First-principles data

| formula | space group | system | functional | remark | result | lab value |
|---|---|---|---|---|---|---|
| MgMnI6 | R3 | - | r2SCAN+rVV10 | - | formation energy from the elements -0.7 eV atom⁻¹ | - |
| ordered Mg0.5Cd0.5S | P-4m2 | - | PET-OMAD-S (machine-learned potential) | - | cell volume per atom 24 Å³/atom | - |
| tetragonal lead(II) titanate | P4mm | -2% biaxial strain in the (001) plane | LAK | - | E_strained − E_unstrained 4.020 meV per atom; mean in-plane stress (negative in compression) -2.886 GPa | - |
| AlMo3 | P4/mmm | - | DFT-PBEsol | - | product of resistivity and electron mean free path along the c direction 6.504 10⁻¹⁶ Ω m²; isotropic Poisson ratio (VRH) 0.345; longitudinal sound velocity vl (polycrystalline) 6.165 km/s; polycrystalline transverse sound velocity 2.996 km/s; Debye temperature (elastic) 405.0 K | - |
| LiHoCu2Cl6 | Pmn2_1 | - | DFT-r2SCAN | without LO-TO splitting | highest-frequency Γ mode without LO–TO splitting 409 cm-1 | - |
| RbAuSe3 | C2/c | - | r2SCAN+rVV10 | - | calculated density 5.82 g/cm3; ΔE vs. competing phases 63 meV per atom; atomisation energy per atom 3.04 eV atom⁻¹ | - |
| L12 MnZn3 | Pm-3m | - | DFT-r2SCAN | - | formation energy from the elements -0.1 eV atom⁻¹ | - |
| CdTi2SnO6 | R-3 | - | DFT-r2SCAN | - | bulk modulus B0 40 GPa | - |
| B3 aluminum monophosphide | - | -2% biaxial strain in the (001) plane | DFT-PBE | - | theoretical min. direct gap 3.195 eV | unstrained AlP (F-43m): smallest direct gap 3.62 eV (experimental value from Madelung's handbook) |
| SrSnF6 | Fm-3m | - | PBE0 | - | net magnetic moment μ 0.0 μB per atom | - |
| PaN2 | Fm-3m | - | DFT-PBEsol | - | Allen–Dynes logarithmic average frequency 30.3 meV; London magnetic penetration depth of the defect-free crystal 53 nm; coherence length ξ of the defect-free superconductor 287 nm; superconducting gap anisotropy on the Fermi surface 76 %; product λ⟨ω²⟩ of EPC constant and mean square phonon frequency 745 meV²; thermodynamic critical field Hc at 0 K 17 mT | - |
| Li2CoRhO4 | P2/m | - | DFT-PBEsol | - | ν of the most intense IR absorption 520 cm-1; IR intensity of the strongest mode 1026 km/mol per formula unit; ΣI_IR/V (all modes) 70.44 km/mol per Å³; relative contribution of the strongest band to the total infrared intensity 21 %; highest Γ-point phonon frequency without LO–TO splitting 568 cm-1 | - |
| TlLuW2O8 | P-3m1 | - | DFT-r2SCAN | without LO-TO splitting | highest-frequency Γ mode without LO–TO splitting 1005 cm-1 | - |
| Pd6As | P4/mmm | - | r2SCAN, from the optical spectrum | - | free-carrier plasma energy 4.76 eV | - |
| layer of Ga18In18N36 5 nm thick containing strontium impurities | - | - | HSE06 multiphonon and radiative capture in SRH statistics | - | log10 of the Shockley–Read–Hall lifetime -8.83 s | - |
| PtSn2Nb2S10 | Cm | +3% shear strain between [001] and [010] | PBE+D3(BJ) | doubtful: the cells may differ in a second way, such as a distortion that only some of them made, so their differences needn't come from the stated change | E_strained − E_unstrained 0.862 meV per atom; tangential stress 0.891 GPa | - |
| GeHf5N8 | Pm | - | HSEsol | - | theoretical min. direct gap 2.352 eV | - |
| Rb2Be2Si2O7 | Pnn2 | - | DFT-r2SCAN | - | calculated density 3.11 g/cm3; ΔE vs. competing phases -1 meV per atom; atomisation energy per atom 5.76 eV atom⁻¹ | density 3.2 g/cm³ (single crystal) |
| YMn3B2 | P6/mmm | double counting: fixed, kelvin: 600 | PBEsol+DMFT at 600 K with a fixed double counting | - | DMFT magnetic-ion character of the band-edge states (lesser of the two edge values, 0 if there is no gap or a broad band defines it) 0.0 % | - |
| NbSiAs | P4/nmm | - | r2SCAN+rVV10 | - | formation energy from the elements -0.7 eV atom⁻¹ | - |
| KAu3S2 | P-3m1 | - | DD-r2SCANH with spin-orbit coupling | - | smallest vertical gap relative to the band gap Eg, both from DD-r2SCANH 0.51 eV | - |
| Cd2NbS2 | R3m | - | r2SCAN+rVV10 | - | cell volume per atom 20 Å³/atom | - |
| orthorhombic-I hafnium(IV) oxide | - | +1.6% biaxial strain in the (001) plane, other dimensions held | HSE06@PBE | - | theoretical energy band gap 5.8 eV | unstrained HfO2 (monoclinic, P21/c): band gap 5.31 eV (powder, 300 K, diffuse reflectance) |
| cubic gallium monoarsenide | - | at 3 GPa | DFT-PBEsol | - | theoretical min. direct gap 0.671 eV | GaAs (F-43m) at ambient pressure: band gap 1.42 eV (300 K, bulk) |